Calculated properties

TlCuFe2Se4 (P31) by HSEsol => largest local moment 3.65 μB, magnetic polarization J 0.00 T, E(lowest non-FM order) − E(FM) -318 meV per magnetic atom
LiV2O4 (Fd-3m) by DFT-r2SCAN => largest local moment 1.17 μB, magnetic polarization J 0.51 T, modulus of the electron spin polarization P(EF) 99 %, E(lowest non-FM order) − E(FM) 8 meV per magnetic atom
Lu9Cr3Sb4O28 (P2, No. 3) by r²SCAN+U (remark: the magnetic order is undecided) => largest local moment 2.43 μB, magnetic polarization J 0.20 T, E(lowest non-FM order) − E(FM) 0.0 meV per magnetic atom
TiV2Ge (P42/mmc, No. 131) by DFT-r2SCAN => largest local moment 1.41 μB, magnetic polarization J 0.00 T, modulus of the electron spin polarization P(EF) 0.00 %, E(lowest non-FM order) − E(FM) -35 meV per magnetic atom
triclinic LVOP by r²SCAN+U => largest local moment 0.74 μB, magnetic polarization J 0.00 T, E(lowest non-FM order) − E(FM) -1 meV per magnetic atom
Sc12Co6Sb (Im-3, No. 204) by DFT-r2SCAN (remark: the magnetic order is undecided) => largest local moment 0.67 μB, magnetic polarization J 0.03 T, modulus of the electron spin polarization P(EF) 56 %, E(lowest non-FM order) − E(FM) 2 meV per magnetic atom
Sc6NpO12 (R-3, No. 148) by DFT-r2SCAN (remark: the magnetic order is undecided) => largest local moment 1.01 μB, magnetic polarization J 0.05 T, E(lowest non-FM order) − E(FM) 0.0 meV per magnetic atom
Co7Ge4 (Cm, No. 8) by DFT-r2SCAN => largest local moment 1.54 μB, magnetic polarization J 0.00 T, modulus of the electron spin polarization P(EF) 0.00 %
AgHfF6 (C2/m) by DFT-r2SCAN => largest local moment 0.64 μB, magnetic polarization J 0.00 T, E(lowest non-FM order) − E(FM) -9 meV per magnetic atom
CrNbO5 (C2, No. 5) by r²SCAN+U+rVV10 => largest local moment 2.43 μB, magnetic polarization J 0.00 T, E(lowest non-FM order) − E(FM) -1 meV per magnetic atom
Cu2SiO4 (P42/mcm, No. 132) by r²SCAN+U => largest local moment 0.68 μB, magnetic polarization J 0.00 T, E(lowest non-FM order) − E(FM) -13 meV per magnetic atom
Cu2FeI4 (I-4) by r²SCAN+rVV10 => largest local moment 3.38 μB, magnetic polarization J 0.00 T, E(lowest non-FM order) − E(FM) -15 meV per magnetic atom
FeCo3Ni3 (P63/m, No. 176) by DFT-r2SCAN => largest local moment 2.98 μB, magnetic polarization J 1.57 T, modulus of the electron spin polarization P(EF) 53 %, E(lowest non-FM order) − E(FM) 97 meV per magnetic atom
double perovskite Sr2LuRuO6 by DFT-r2SCAN => largest local moment 1.59 μB, magnetic polarization J 0.00 T [lab value: ordered moment 2.1 μB (powder, for Ru, neutron diffraction)]
FeIn2Si (P42/mnm) by DFT-r2SCAN (remark: the magnetic order is undecided) => largest local moment 2.36 μB, magnetic polarization J 0.34 T, modulus of the electron spin polarization P(EF) 8 %, E(lowest non-FM order) − E(FM) 0.0 meV per magnetic atom
Mo4O4(PO4)5 (Cc, No. 9) by r²SCAN+rVV10 (remark: the magnetic order is undecided) => largest local moment 0.32 μB, magnetic polarization J 0.02 T, E(lowest non-FM order) − E(FM) 1 meV per magnetic atom